| Compound | Space group | Case | measured | Theory | Result |
|---|---|---|---|---|---|
| ZrCu2Zn20 | #227 | - | - | r2SCAN | field gradient Vzz (Zr) 0.00 ×10²¹ V/m²; field gradient Vzz (Cu) -2.48 ×10²¹ V/m²; field gradient's asymmetry (Cu) 0.00; quadrupole coupling size (Cu) 13.2 MHz; highest NQR line (Cu) 6.61 MHz |
| W4S5Se3 | #156 | at p = 0.5 GPa | - | HISS+SOC | theoretical band gap 0.71 eV |
| CuZn(OH)3Cl | #11 | (10-1) facet, Zn termination above Cl | - | r2SCAN+rVV10 | outer atoms move out from slab middle (Zn) -0.73 Å |
| AlInCr2O8 | #164 | - | - | MS-PBEl | formation energy -1.75 eV/atom |
| AuCrS2 | #160 | - | - | r2SCAN | distance to the next valence band of its spin 0.00 eV |
| wurtzite aluminum monophosphide | #186 | conduction electrons | - | HSE06 + spin-orbit coupling | Seebeck coefficient at 900 K (doping 1e+18 per cm³) -701 μV/K; Seebeck coefficient at 900 K (doping 1e+19 per cm³) -503 μV/K; Seebeck coefficient at 900 K (doping 1e+20 per cm³) -311 μV/K; Seebeck coefficient at 900 K (doping 1e+21 per cm³) -144 μV/K |
| GaV3O8 | Cm | - | - | r2SCAN+U | effective density of valence states at 300 K 8.5e+19 per cm³; distance to the next valence band of its spin 0.17 eV; distance to the valence top of the other spin 1.86 eV |
| tetragonal perovskite barium titanium oxide | - | - | formation enthalpy = -1659.8 kJ/mol (298 K) | revPBE+D3 | formation energy -3.09 eV/atom |
| Rb2CdPuO6 | #225 | - | - | HSE06 | theoretical band gap 2.15 eV |
| Ce3GeO8 | I-42m | - | - | r2SCAN shifted to the HSE06 gap | refractive index at long wavelengths 2.30; electronic permittivity 5.28; refractive index at 589 nm 2.43; birefringence at long wavelengths 0.012; birefringence at 589 nm 0.021; Abbe number 11 |
| WMo5Al2 | #115 | neutral W monovacancy (VW), supercell of 32 atoms | - | rev-vdW-DF2 | density of states within about 0.4 eV of the Fermi level 0.548 states/eV per atom |
| Ni3RuPt12 | #123 | - | - | r2SCAN | volume 14.5 Å³/atom |
| Al0.5Ga0.5As/In0.5Al0.5As0.25P0.75 on GaAs(001) | - | - | - | HSE06 + spin-orbit coupling | electron barrier from the first layer into the second -0.156 eV; hole barrier from the first layer into the second 0.309 eV; theoretical first layer's gap 1.956 eV; theoretical second layer's gap 2.109 eV |
| YCoH6 | R-3m | - | - | HSE06 | theoretical smallest direct gap 3.487 eV; hole mass (harmonic mean over directions) 0.330 m_e; shear modulus (Hill average) 56.73 GPa; Young's modulus (Hill average) 139.4 GPa; elastic constant C11 190.5 GPa; elastic constant C12 47.02 GPa |
| Zr2RhCu | #38 | - | - | r2SCAN | colour CIELAB (L*) 77; colour CIELAB (a*) 1; colour CIELAB (b*) 2; colour CIELAB (C*) 2 |
| GdFeO3 | Pnma | - | bulk modulus = 182.9 GPa (orthorhombic perovskite, single crystal, high-pressure single-crystal X-ray diffraction) | r2SCAN | bulk modulus 190 GPa |